Computed values

Sr$_5$CaSe$_6$ in C2/m
functional: r2SCAN+rVV10
shear modulus: 31.6 GPa
modulus of elasticity: 77.7 GPa
negative ratio of transverse to axial strain: 0.23
mass per unit volume: 4.45 g/cm^3
K: 47.7 GPa
universal elastic anisotropy index: 0.63

D023 TiAl3 in I4/mmm
functional: r2SCAN
ħω_p,a: 4.3 eV
plasma energy along the c axis: 3.1 eV

Rb$_2$BaNpTe$_4$ in P2/m
functional: r2SCAN+rVV10
density-of-states mass of conduction electrons: 7.1 m0
conduction band effective density of states N$_c$ at room temperature: 4.8e+20 cm^-3
energy of the next same-spin conduction band above the lowest conduction band: 0.00 eV
effective mass of a hole (m*$_h$): 1.2 m0
effective hole mass for density of states calculations: 1.9 m0
N$_v$ at room temperature: 6.6e+19 cm^-3

Hf2Be17 in P63/mmc
functional: r2SCAN
shear modulus: 158 GPa
modulus of elasticity: 340 GPa
negative ratio of transverse to axial strain: 0.08
mass per unit volume: 4.83 g/cm^3
K: 133 GPa
universal elastic anisotropy index: 0.01
measured: Hf2Be17 (rhombohedral, R-3m): density 4.78 g/cm³ (X-ray density)

SrCaMgAs2 in Cmc21
functional: r2SCAN+rVV10 and r2SCAN
Frohlich constant for electrons: 0.965
electron polaron binding energy: 25 meV
polaronic electron mass: 0.42 m0
Fröhlich electron-phonon coupling parameter for holes: 1.01
hole polaron binding energy: 27 meV
m* (hole polaron): 0.49 m0

TlTcH$_2$Br$_8$ in C2/m
functional: r2SCAN+rVV10
convex hull distance ΔE$_{hull}$: 25 meV atom⁻¹
atomisation energy per atom: 2.62 eV per atom
mass per unit volume: 4.78 g/cm^3
formation energy per atom including spin-orbit coupling: -0.478 eV per atom

KTlRhF6 in P312
functional: HSE06
highest Rh on-site moment magnitude within atom-centered spheres: 0.20 μ_B
highest Tl on-site moment magnitude within atom-centered spheres: 0.18 μ_B

In$_2$GaAlTe$_4$ in C2
functional: r2SCAN+rVV10
atomic volume: 32 Å³ per atom

Tl$_2$CeS$_3$ in C2/m
functional: r2SCAN+rVV10 shifted to the HSE06 gap
static index of refraction (electronic only): 2.93
optical permittivity ε$_{opt}$: 8.59
real refractive index (589 nm): 3.29
birefringence Δn at long wavelengths: 0.088
birefringence (λ = 589 nm): 0.279
energy at which direct absorption first reaches 1 per micrometre: 1.41 eV

Sc$_2$Ga$_2$Al in Fdd2
functional: r2SCAN
V$_{zz}$ at the Sc nucleus: -0.85 ×10²¹ V/m²
EFG asymmetry parameter η at the Sc site: 0.72
size of the Sc NMR quadrupolar coupling C$_Q$: 4.51 MHz
position of the highest-frequency peak in the scandium NQR spectrum: 0.913 MHz
V$_{zz}$ at the Ga nucleus: 5.68 ×10²¹ V/m²
EFG asymmetry parameter η at the Ga site: 0.89

HfNb6Mo2 in C2/m
functional: r2SCAN
elastic stiffness C11: 265 GPa
elastic stiffness C12: 124 GPa
elastic stiffness C13: 143 GPa
elastic stiffness C22: 286 GPa
elastic stiffness C23: 143 GPa
elastic stiffness C33: 246 GPa

Y$_2$NiIrB$_2$N$_2$ in P-4m2
functional: r2SCAN
absorption cross section per unit volume of a small sphere in water from 400 to 700 nm: 19 μm²/μm³
absorption cross section per unit volume of a small sphere in water from 700 to 1350 nm: 10 μm²/μm³

Mo$_2$GaC in P-6m2, +2.25% shear strain between [1-100] and [11-20]
functional: AM05
Fermi velocity averaged over the Fermi surface: 3.654 10⁵ m/s

paracostibite (CoSbS)
functional: r2SCAN shifted to the HSE06 gap
calculated energy difference ΔE (absorption onset minus band gap): 0.25 eV
energy at which direct absorption first reaches 10 per micrometre: 1.86 eV
direct optical absorption coefficient α at λ = 589 nm: 24 per μm
ideal solar cell efficiency η (thickness L = 0.5 μm, direct absorption): 26.6 %

Ag$_2$BrF$_2$ in Immm
functional: r2SCAN
Re ε$_r$ at 633 nm wavelength: -3.7
ε$_2$ at 633 nm: 2.2

Ba$_4$SrGa$_5$Sn(10-11) in P-6m2, terminated by Ba (out of BaSr), with Ga (out of BaGa) and BaGa beneath
functional: r2SCAN
vacuum work function: 2.1 eV

GeP in R3m, at 600 K
functional: r2SCAN+rVV10
phonon frequency at which cumulative κ$_{lat}$ reaches 50% of the total: 82 cm^-1
phonon frequency at which cumulative κ$_{lat}$ reaches 90% of the total: 143 cm^-1

Ti$_4$AlC$_2$ in Cmcm
functional: r2SCAN
atomic volume: 13 Å³ per atom

CuGa$_2$Al in P2$_1$/m
functional: r2SCAN
unscreened free-carrier plasma energy ħω_p: 8.09 eV
lowest of the three principal unscreened plasma energies: 5.85 eV
position of the lowest plasmon resonance: 14.83 eV
Q$_{LSP}$ (−ε′/ε″) at 633 nm: 0.39
solar absorptivity of the opaque material: 24 %
fraction of daylight transmitted by a 10-nm-thick film: 8 %

Pd$_5$Zn in Cmmm
functional: r2SCAN
absorption cross section per unit volume of a small sphere in water from 400 to 700 nm: 17 μm²/μm³
absorption cross section per unit volume of a small sphere in water from 700 to 1350 nm: 3.2 μm²/μm³

YZnAsO in R-3m
functional: r2SCAN
average Y Bader charge: 2.12 e
average Zn Bader charge: 0.58 e
average As Bader charge: -1.24 e
average O Bader charge: -1.45 e

TaCu7P4 in P-43m
functional: the study of doping limits (r2SCAN, against HSE06's band edges)
p-type doping limit above the VBM: -0.46 eV
CBM energy minus n-type Fermi-level pinning energy: 0.42 eV

fcc Ac(100) grown on cubic Ir(100)
functional: r2SCAN+rVV10
separation work: 4.45 J/m²
shortest nearest-neighbor distance across the interface: 3.04 angstrom
work function difference (film minus the substrate): -2.90 eV

AgIn$_5$ in Cmmm
functional: r2SCAN
remark: elastically unstable
elastic stiffness C44: -1.4 GPa
elastic stiffness C55: 4.2 GPa
elastic stiffness C66: -2.1 GPa

La2Pt8As in Amm2
functional: r2SCAN
remark: metallic, and in good metals electrons carry most of the heat
B/G ratio: 2.90
speed of sound (longitudinal): 4.04 km s⁻¹
transverse elastic wave velocity v$_t$: 1.96 km s⁻¹
average acoustic velocity: 2.21 km s⁻¹
Debye temp.: 246 K
minimum lattice contribution to the thermal conductivity: 0.62 W/mK

TaPt$_2$ in Cmcm
functional: MACE-MPA-0 (machine-learned potential)
atomic volume: 16 Å³ per atom
measured: volume 15.90 Å³/atom (diffraction)

beta-LiGaO$_2$
functional: B3LYP
enthalpy of formation: -2.2 eV per atom

C$_{12}$H$_{14}$Br$_2$N$_2$Zn in C2/c
functional: r2SCAN+rVV10
convex hull distance ΔE$_{hull}$: 133 meV atom⁻¹
atomisation energy per atom: 4.68 eV per atom
mass per unit volume: 2.02 g/cm^3

La4Ni3O8 in I4/mmm
functional: r2SCAN+U
remark: without scattering by spins
κ$_L$ along a at room temperature (BTE, r2SCAN+U): 6.21 W/mK
b-axis lattice thermal conductivity κ$_l$ at room temperature from Boltzmann transport theory at the r²SCAN+U level: 6.21 W/mK
lattice thermal conductivity along the c axis at room temperature (BTE, r2SCAN+U): 3.18 W/mK
maximum directional κ$_L$ at room temperature from the r2SCAN+U phonon Boltzmann transport equation: 6.21 W/mK
κ$_l$,avg (300 K, isotopically pure, BTE, r²SCAN+U): 5.22 W/mK

Nb$_2$CoAs in P2$_1$/m
functional: r2SCAN
average Bader volume of Nb: 14.6 Å^3
average Bader volume of Co: 14.3 Å^3
average Bader volume of As: 18.4 Å^3

Sc$_4$Rh$_7$P$_6$ in Im-3m
functional: r2SCAN
V$_{zz}$ at the Sc nucleus: 6.09 ×10²¹ V/m²
EFG asymmetry parameter η at the Sc site: 0.00
size of the Sc NMR quadrupolar coupling C$_Q$: 32.4 MHz
position of the highest-frequency peak in the scandium NQR spectrum: 6.94 MHz
V$_{zz}$ at the P nucleus: 1.56 ×10²¹ V/m²
EFG asymmetry parameter η at the P site: 0.00

MoAs$_2$ in Pa-3
functional: MS0
remark: doubtful: it includes the strain energy of another functional's geometry
enthalpy of formation: 0.3 eV per atom